| Formula | Symmetry | System | observed | Functional | Remark | Result |
|---|---|---|---|---|---|---|
| S2SeTi3 | Cm | tin-on-titanium substitution (next to 3 S and 3 Se), site fraction 1/18 | - | DFT-r2SCAN | - | DOS near EF (about ±0.4 eV) 0.328 states/eV per atom |
| Ni6Ge2As | P-62m | - | - | DFT-r2SCAN | - | ΔEf -0.25 eV/atom |
| NiAs-type BiPd | - | cell parameters taken from PdTe | - | DFT-PBEsol | - | average nearest-neighbour interatomic distance 2.781 angstrom; mean distance between the bismuth site and the 6 closest atoms 2.781 angstrom |
| CPPmRu2 | Cmcm | - | - | PBEsol, quasi-harmonic to first order | - | average linear thermal expansion coefficient from 300 to 1000 K calculated with PBEsol 7.3 ppm/K; average linear thermal expansion coefficient at 300 K (PBEsol) 6.6 ppm/K; Grüneisen γ (PBEsol, 300 K) 1.68 |
| Sr4PtSe3 | Pm-3m | - | - | r2SCAN+rVV10 | - | lowest optical phonon frequency 48 cm^-1; highest zone-centre vibrational frequency including the LO shift 197 cm^-1 |
| rock salt potassium fluoride | - | - | longitudinal speed of sound = 4.63 km/s (rock salt, 300 K, Hill average of single-crystal constants, ultrasonic pulse), transverse speed of sound = 2.571 km/s (rock salt, 295 K, Hill average of single-crystal constants, ultrasonic pulse), Debye temperature = 335 K | DFT-PBEsol | - | speed of sound (longitudinal, polycrystalline) 4.749 km/s; shear sound speed (polycrystalline) 2.659 km/s; Debye temperature from elastic constants 331.9 K |
| Ru3Th7 | P63mc | - | - | DFT-r2SCAN | - | atomic volume 27.1 Å³/atom |
| AlBBaO5Sr | P4bm | - | - | DFT-r2SCAN | - | net spin moment 0.00 μB per atom |
| Pt4AlTlP3I3 | P3m1 | - | - | DFT-PBEsol | - | atomic volume 21.4 Å³/atom |
| WS2, doped with 10^20.7 cm⁻³ Ta, grown at 600 °C with anion share 0.7 and 10^−3.5 bar of hydrogen, annealed at 425 °C | - | - | - | VASP (PBEsol) | hydrogen from H2 or its compound with the anion, whichever gives it the lower chemical potential | decimal logarithm of the hole number density per cubic centimetre 20.70; supersaturation Δμ 0.0163 eV |
| Nb | Im-3m | at 8 GPa | Nb (Im-3m) at ambient pressure: volume = 18.56 Å³/atom (diffraction) | vdW-DF-cx | - | atomic volume 17.0 Å³/atom |
| zinc-blende BeSe | F-43m | - | - | DFT-PBEsol | - | me* 0.34 mₑ |
| Li2NaSb | Fm-3m | under 2.5 GPa | - | DFT-PBEsol | - | min. optical phonon freq. at Γ (imag. as negative) 159.8 cm^-1; direction-averaged lattice contribution to the thermal conductivity at 300 K 5.359 W m-1 K-1; directionally averaged lattice thermal conductivity at 300 K without isotope scattering 5.570 W m-1 K-1 |
| Fe3O6V | R-3 | - | - | PBE+U | - | largest site-resolved magnetic moment 3.80 μ_B; μ0M 0.33 T |
| scheelite-type potassium pertechnetate | - | - | - | r2SCAN+rVV10 | - | G 15 GPa; Young's modulus 38 GPa |
| ordered K0.5Na1.5CoO3 | P1 | - | - | DFT-r2SCAN | - | largest site-resolved magnetic moment 2.80 μ_B; μ0M 0.00 T; energy by which FM order is favored over the best competing order -306 meV per magnetic atom |
| CuO3V | P21/m | - | - | DFT-r2SCAN | - | ΔEf -1.87 eV/atom |
| Lu | P63/mmc | at 4 GPa | Lu (P63/mmc) at ambient pressure: resistivity = 76.6 μΩ cm (in the basal plane, 295 K, handbook value), resistivity = 34.7 μΩ cm (along c, 295 K, handbook value), electron–phonon coupling constant = 0.31 | DFT-PBEsol | - | min. optical phonon freq. at Γ (imag. as negative) 76.48 cm^-1; phonon-limited in-plane resistivity ρab at 300 K 50.31 uOhm cm; ρph(300 K) along c 23.96 uOhm cm; electron-phonon coupling constant λ 0.638; electron mean free path at 300 K 2.638 nm |
| zinc blende gallium arsenide | - | +2.4% axial strain in the [110] direction | unstrained GaAs (zincblende, F-43m): band gap = 1.43 eV | WC | - | theoretical bandgap 0.20 eV |
| Mg-doped InP (10^16.7 cm⁻³) grown at 600 °C with an anion share of 0.7 | - | - | - | VASP (PBEsol with hybrid band edges) | - | decimal logarithm of the hole number density per cubic centimetre 16.63; log₁₀(compensating charge density/cm⁻³) 15.65; log₁₀(solubility/cm⁻³) 17.33; supersaturation Δμ -0.132 eV |
| MoP3TaW | P3m1 | - | - | PET-OMat-S (machine-learned potential) | - | ΔEf -0.66 eV/atom |
| ScInN2 | P-4m2 | -0.5% biaxial strain in the (001) plane | - | PBEsol on HSE06 bands + spin-orbit coupling | - | directionally averaged electron mobility at 300 K 580.4 cm²/(V s); mean mobility of electrons parallel to the strained plane at T = 300 K 626.2 cm²/(V s); electron mobility μ⊥ (perpendicular to the strained plane, T = 300 K) 488.7 cm²/(V s); 300 K hole mobility μp, avg. over crystal directions 43.18 cm²/(V s); average hole drift mobility in the plane of strain at 300 K 39.21 cm²/(V s); hole mobility perpendicular to the strained plane at 300 K 51.12 cm²/(V s) |
| barium tantalum oxynitride (BaTaO2N) | Pmma | - | - | DFT-PBE | - | ρ_calc 8.57 g cm⁻³; cohesive energy of the solid 6.67 eV/atom |
| CdO6Sb2 | P-31m | - | band gap = 3.48 eV (powder, diffuse reflectance) | HSE06@PBE | - | theoretical bandgap 3.32 eV |